Computed values

hexagonal NbWCo$_6$ [P$\bar{6}$m2] was studied in HISS, where its mean density of states in a window of roughly ±0.4 eV centred on E$_F$ equals 0.410 states/eV per atom.

Within DFT-LDA, orthorhombic Al$_3$BSb$_3$As [Amm2] is found to have a directionally averaged hole effective mass (harmonic mean) of 0.181 mₑ, a highest Γ-point phonon frequency of the simulation cell of 535.4 1/cm and a mixing enthalpy with respect to Amm2 Al$_3$BSb$_4$ and Amm2 Al$_3$BAs$_4$ of -39.32 meV/atom.

trigonal Ga$_4$P$_2$AsSb [P3m1] was studied in GGA-PBEsol, where its lowest optical-branch frequency at the BZ center (negative for an imaginary mode) equals 40.00 1/cm, its average κ$_L$ at room temperature equals 19.93 W/m-K, its κ$_{ph}$(300 K) perpendicular to the c axis equals 23.17 W/m-K and its isotropic average of the lattice thermal conductivity tensor at room temperature in the absence of isotopic disorder equals 20.38 W/m-K.

Within r2SCAN+U+rVV10, monoclinic ZnIn$_2$CrCl$_6$ [Cm] is found to have a centroid of the occupied Cr 3d PDOS (E$_{VBM}$ = 0) of -1.70 eV, a number of 3p electrons per chlorine atom in filled states of 5.5 and a centroid of the occupied Cl 3p PDOS (E$_{VBM}$ = 0) of -3.43 eV.

tetragonal Mg$_4$GaSn$_4$ [I4/mmm] was studied in r2SCAN meta-GGA, where its N_4s(E$_F$) of Ga in states/(eV·Ga atom) equals 0.10, its N_4p(E$_F$) of Ga in states/(eV·Ga atom) equals 0.34, its N_5s(E$_F$) of Sn in states/(eV·Sn atom) equals 0.069 and its N_5p(E$_F$) of Sn in states/(eV·Sn atom) equals 0.54.

VWCo6 [P-6m2] was studied in r2SCAN+SOC, where its local orbital moment on V for spin quantisation along the c axis equals -0.013 Bohr magnetons and its V orbital moment for magnetization along the a axis equals -0.011 Bohr magnetons.

Within r2SCAN with HSE06 band edges, Al substituting for Ge (Al$_\text{Ge}$) in cubic Hf$_3$GeO$_8$ [P$\bar{4}$3m] is found to have a ZPL energy for electron capture by the 0 charge state of 5.10 eV, a Franck-Condon shift d$_{FC}$ for capture of an electron by a center of charge 0 of 1.16 eV, an average vibrational quantum for electron capture by a centre of charge 0 of 50 meV, a lower limit on the Huang–Rhys factor for electron capture by a center of charge 0 of 23.3, a classical barrier height E$_b$ for radiationless electron capture at defect charge 0 of 3.36 eV and a luminescence peak if a centre of charge 0 captures an electron radiatively of 3.94 eV.

ScAsO4 [Cmcm] was studied in r2SCAN meta-GGA, where its CBM effective mass equals 0.86 mₑ.

Within PBEsol+DMFT, tetragonal FePd$_2$Rh [I$\bar{4}$m2] is found to have a maximum long-time d-shell magnetic moment in the paramagnetic phase of 2.801 Bohr magnetons and a largest instantaneous d-shell magnetic moment of 2.963 Bohr magnetons.

orthorhombic ZnBe$_2$Se$_3$ [Cmc2$_1$] was studied in r2SCAN+rVV10, where its calculated bandgap energy equals 3.4 eV.

Rh5Cu [P4/mmm] was studied in r2SCAN meta-GGA, where its electric field gradient (EFG) V$_{zz}$ at copper nuclei equals 0.28 ×10²¹ V/m², its EFG asymmetry (Cu) equals 0.00, its size of the Cu NMR quadrupolar coupling C$_Q$ equals 1.51 MHz and its highest NQR transition frequency for Cu equals 0.755 MHz.

orthorhombic Y$_5$Bi$_2$O$_6$F$_9$ [Aem2] was studied in r2SCAN meta-GGA, where its E$_{form}$ equals -3.6 eV/atom.

Within r2SCAN meta-GGA, the orthorhombic Er$_2$ReB$_6$(100) surface [Pbam] (terminated by B over half a plane of B and Er) is found to have a vacuum work function of 4.1 eV.

orthorhombic calcium bismuth tantalate [Cmc2$_1$] was studied in r2SCAN+rVV10, where its average volume per atom equals 13 Å³ per atom. Measurements on it find a volume of 13.21 Å³/atom (diffraction).

Within r2SCAN meta-GGA, cubic MgZrNiPt [F$\bar{4}$3m] is found to have an E$_{form}$ of -0.7 eV/atom.

Within r2SCAN+rVV10 shifted to the HSE06 gap, triclinic C$_{12}$H$_{12}$N$_4$O$_4$Zn [P$\bar{1}$] is found to have a direct absorption onset at α = 1 μm⁻¹ of 4.43 eV, a calculated absorption onset relative to the band gap of 0.13 eV, a direct absorption onset at α = 10 μm⁻¹ of 5.63 eV, an α$_{direct}$ at λ = 589 nm of 0.00 per μm and a η$_{max}$ of an ideal 0.5 μm thick solar cell (direct transitions only) of 0.0 %.

CB electrons in tetragonal ZnAl$_2$GeN$_4$ [I$\bar{4}$2m] was studied in HSE06+SOC, where its Seebeck coefficient S at room temperature and doping concentration 1e+18 cm⁻³ equals -335 μV K⁻¹, its Seebeck coefficient S at room temperature and doping concentration 1e+19 cm⁻³ equals -153 μV K⁻¹ and its Seebeck coefficient S at room temperature and doping concentration 1e+20 cm⁻³ equals -42 μV K⁻¹.

rhombohedral Ba$_3$CaRhO$_6$ [R$\bar{3}$c] was studied in r2SCAN meta-GGA, where its first-neighbor distance r(Rh–O) equals 2.05 Å, its first-neighbor distance r(Ca–O) equals 2.35 Å and its first-neighbor distance r(Ba–O) equals 2.70 Å.

Holes in MgSiAsP [Cc] was studied in r2SCAN+SOC, where its Seebeck coefficient S at room temperature and doping concentration 1e+18 cm⁻³ equals 406 μV K⁻¹, its Seebeck coefficient S at room temperature and doping concentration 1e+19 cm⁻³ equals 228 μV K⁻¹, its Seebeck coefficient S at room temperature and doping concentration 1e+20 cm⁻³ equals 142 μV K⁻¹ and its Seebeck coefficient S at room temperature and doping concentration 1e+21 cm⁻³ equals 93 μV K⁻¹.

Within r2SCAN meta-GGA, MgZrCo [Cmcm] is found to have an electric field gradient (EFG) V$_{zz}$ at magnesium nuclei of -1.47 ×10²¹ V/m², an EFG asymmetry (Mg) of 0.38, a size of the Mg NMR quadrupolar coupling C$_Q$ of 7.07 MHz, a highest NQR transition frequency for Mg of 2.07 MHz, an electric field gradient (EFG) V$_{zz}$ at zirconium nuclei of 3.75 ×10²¹ V/m² and an EFG asymmetry (Zr) of 0.34.

Within r2SCAN+SOC, electrons in LiCa2SiN3 [P21/c] is found to have a (S²σ/τ)_max at room temperature of 10 ×10¹⁰ W/(m K² s), a (S²σ/τ)_max at T = 600 K of 17 ×10¹⁰ W/(m K² s) and a (S²σ/τ)_max at T = 900 K of 23 ×10¹⁰ W/(m K² s).

trigonal K$_3$Ta$_2$BiO$_9$ [P$\bar{3}$m1] (biaxially strained by +0.75% in the (0001) plane) was studied in MACE-MPA-0 (machine-learned potential), where its elastic strain energy equals 1.298 meV/atom and its mean biaxial stress (tension positive) equals 1.981 GPa.

Within r2SCAN+U, rhombohedral VSi(BO$_3$)$_2$ [R$\bar{3}$] is found to have a volumetric mass density of 3.86 g cm⁻³ and a decomposition energy (negative if stable) of 50 meV/atom.

tetragonal Cr$_2$RuIr$_9$ [P4/mmm] was studied in r2SCAN meta-GGA, where its density of electronic states at ε$_F$ equals 0.76 per eV per atom.

orthorhombic Cu$_3$VTe$_2$Se$_2$ [Cmm2] was studied in r2SCAN+SOC (remark: The undoped crystal's own electrons and holes change the coefficient by 10 μV/K or more up to 10¹⁸ per cm³ at 600 K and up to 10¹⁹ at 900 K, and the second set's often at heavier doping and lower temperature too. Those values hang on the gap, and on giving electrons and holes the same relaxation time. r2SCAN usually makes a gap too narrow), where its 600 K conductivity-to-relaxation-time ratio (undoped) equals 0.014 ×10¹⁸ per Ω m s and its 900 K conductivity-to-relaxation-time ratio (undoped) equals 0.22 ×10¹⁸ per Ω m s.

An interstitial H atom (H$_\text{i}$) in tetragonal AgMg$_2$InSe$_4$ [I$\bar{4}$2m] was studied in r2SCAN+rVV10 with HSE06 band edges, where its ZPL (h⁺ capture at q = -1) equals 1.23 eV, its structural relaxation energy after a defect of charge -1 captures a hole equals 0.74 eV, its mean phonon energy E$_{ph}$ for capture of a hole by the -1 charge state equals 8 meV, its lower bound on the HR factor for hole capture at charge -1 equals 87.8, its classical activation energy for non-radiative capture of a hole by the defect with charge -1 equals 0.08 eV and its luminescence band maximum for radiative capture of a hole by the defect with charge -1 equals 0.49 eV.

The (100) surface of Zr2Co2Au [P4/mbm] (10.4 Å film) was studied in HSE06 hybrid DFT, where its calculated bandgap energy equals 0.0 eV.

tetragonal NaLaPb$_2$O$_6$ [P4/mmm] was studied in revTPSS (remark: doubtful: it includes the strain energy of another functional's geometry), where its E$_{form}$ equals -1.5 eV/atom.

Within HSE06 hybrid DFT, the thortveitite-type calcium pyroarsenate(110) surface (16.6 Å thin film) (remark: doubtful: the cells may differ in a second way, such as a distortion that only some of them made, so their differences needn't come from the stated change) is found to have a calculated minimum direct energy gap of 5.656 eV.

Within optB88-vdW, rhombohedral InAlTe$_2$ [R$\bar{3}$m] is found to have a bulk modulus B of 37 GPa.

Within r2SCAN meta-GGA, cubic HfPtZn$_2$ [F$\bar{4}$3m] is found to have a wavelength at the reflectance minimum of 400 nm and a reflectance at the dip minimum of 39 %.

Within r2SCAN meta-GGA, Au6Zn12Sn [R-3m] is found to have a 400–700 nm absorption cross section per volume of a sphere in water in the small-particle limit of 8.9 μm²/μm³ and a 700–1350 nm absorption cross section per volume of a sphere in water in the small-particle limit of 2.2 μm²/μm³.